Computed values

At the r2SCAN level, SrAg$_2$GaAl in Imm2, #44 shows a real part of the dielectric constant at a wavelength of 633 nm of -6.3 and an imaginary part of the dielectric function at 633 nm of 22.
According to r2SCAN, Nd$_3$FeGaS$_7$ in P6$_3$, #173 (at 300 K) has a third-order anharmonic force in classically sampled thermal configurations as a percent of the harmonic force of 19, a percent 4-phonon contribution to τ⁻¹ of heat-carrying phonons of 16 and a coherence contribution to lattice thermal conductivity in percent of 32.
At the r2SCAN level, WC-type molybdenum phosphide shows a zero-point lattice expansion ΔV/V of 0.41 % of volume, an equilibrium volume at 300 K of 14.52 Å3/atom, a ρ(300 K) of 7.26 g/cc, a bulk modulus without zero-point or thermal effects of 225 GPa, a bulk modulus at 0 K of 221 GPa and a bulk modulus at 300 K of 219 GPa. When it is measured, the volume is 14.35 Å³/atom (diffraction), the density is 7.5 g/cm³ and the bulk modulus is 213 GPa (WC-type hexagonal, powder, 300 K, high-pressure synchrotron XRD).
At the r2SCAN level, the (100) surface of Ba3Zn6Si4TeO20 in C2/m (ending in 2 O over O and, on the other side, ending in 3 O over BaZn2Te) shows a mean specific surface energy of 1.05 J/m², an occupied surface-state energy referenced to the valence band top of 0.98 eV and a mean direction-averaged surface stress (tensile positive) of -0.1 N/m.
According to PBEsol, LaLiSe2 in P-3m1 has a V/N of 25.5 Å3/atom.
According to r2SCAN, La$_3$AgO$_6$ in P2/m, #10 has a total (electronic + ionic) dielectric constant of 19.0.
According to r2SCAN, Cu$_2$Mg(PO$_4$)$_2$ in P1, #1 has a V/N of 10.9 Å3/atom.
At the r2SCAN+rVV10 level, Fm-3m NaBr(100) on F-43m AlSb(100), fit 2 shows a work of separation of 0.249 J/m², a smallest cross-interface atomic separation of 2.53 Å and an interface dipole of -0.911 eV.
According to r2SCAN with HSE06 band edges, a fluorine vacancy (V$_\text{F}$) in Ba$_3$HfF$_{10}$ in Cmcm, #63 (site 8f at 0 0.4 0.04) has a N$_{unpaired}$ (q = +1) of 0.00 and a N$_{unpaired}$ (q = 0) of 1.
According to PBEsol, ordered In$_{0.25}$Al$_{0.75}$P in P-4m2, #115 (at 2 GPa) has a min. optical phonon freq. at Γ (imag. as negative) of 72.14 1/cm, a directionally averaged lattice thermal conductivity κ$_L$ at 300 K of 27.51 W/mK, a phonon thermal conductivity perpendicular to the c-axis at 300 K of 32.64 W/mK, a lattice thermal conductivity κ$_L$ along c at 300 K of 17.24 W/mK and an isotopically pure lattice thermal conductivity κ$_{pure}$ at 300 K, averaged over x, y and z of 27.56 W/mK.
At the r2SCAN level, Ba$_3$InAl$_2$O$_8$ in C2/m, #12 shows a valence band effective density of states N$_v$ at 300 K of 2.7e+20 per cm³, a splitting between the top valence band and the next same-spin band of 0.00 eV and an absolute energy difference between the majority- and minority-spin VBMs of 0.03 eV.
At the r2SCAN+rVV10 level, P-43m Cu3NbS4(100) on P4mm BaTiO3(100) shows a smallest cross-interface atomic separation of 1.98 Å and an interface dipole of -1.04 eV.
According to r2SCAN, a VSn$_2$(001) slab in Fddd, #70 (terminated by Sn over V and, on the other side, terminated by 2 Sn over Sn and 2 V) has a mean specific surface energy of 0.84 J/m² and a mean direction-averaged surface stress (tensile positive) of 1.0 N/m.
According to r2SCAN, CeP$_5$ in P2$_1$/m, #11 has a second-order elastic constant C$_{44}$ of 26.0 GPa, a second-order elastic constant C$_{55}$ of 29.0 GPa, a second-order elastic constant C$_{66}$ of 33.7 GPa, a second-order elastic constant C$_{15}$ of -36.1 GPa, a second-order elastic constant C$_{25}$ of -10.5 GPa and a second-order elastic constant C$_{35}$ of -20.8 GPa.
According to r2SCAN, Ti$_3$TaPd in C2/m, #12 has a V/N of 16.6 Å3/atom.
According to r2SCAN, GdVB$_4$ in Pbam, #55 has a density of states at the Fermi energy of 0.21 per eV per atom.